Calculated properties

Sm5Bi3 [P63/mcm]
functional: r²SCAN
density ρ: 9.29 g/cm^3
Fermi-level density of states: 0.83 per eV per atom

anti-NiAs-type niobium mononitride, biaxially strained by +1% in the (0001) plane
functional: GGA-PBEsol
a-axis length: 2.988 Å
cell length c: 5.481 Å
density ρ: 8.381 g/cm^3
avg. NN distance rNN: 2.203 Å
d_min(N–first shell): 2.203 Å
maximum first-shell bond length around nitrogen: 2.203 Å
measured: unstrained NbN (phase not stated): density = 8470 kg/m³, or 8.47 g/cm³; unstrained NbN (δ', anti-NiAs type, P63/mmc): a = 2.968, c = 5.549 Å (298 K)

BiSbO3 [P2_1/m, #11]
functional: r²SCAN+rVV10
remark: without LO-TO splitting
maximum zone-center phonon frequency (no LO-TO splitting): 659 1/cm

sulvanite-type copper vanadium selenide
functional: HSE
calculated Eg: 1.73 eV

gallium(II) sulfide (GaS), 2D form, two monolayers in the same orientation, sulfur above gallium
functional: optB88-vdW
bilayer E_bind per unit area: 0.374 J/m²

FeVN2Cl2 [P-6m2], S substituting for N, 12.5% S
functional: rev-vdW-DF2
a-axis length: 3.143 Å
cell length c: 11.30 Å
average distance from the impurity site to its closest neighbour: 2.433 Å
relative variation of the volume per atom: 5.293 %

Heusler YPd2Sn
functional: optB88-vdW
V/N: 19.9 Å³ per atom
measured: volume = 18.81 Å³/atom (diffraction)

Zn2MoO4F2 [C2, #5]
functional: r²SCAN+rVV10
density ρ: 5.63 g/cm^3
ΔE vs. competing phases: 53 meV atom⁻¹
crystal binding energy relative to isolated atoms: 4.68 eV atom⁻¹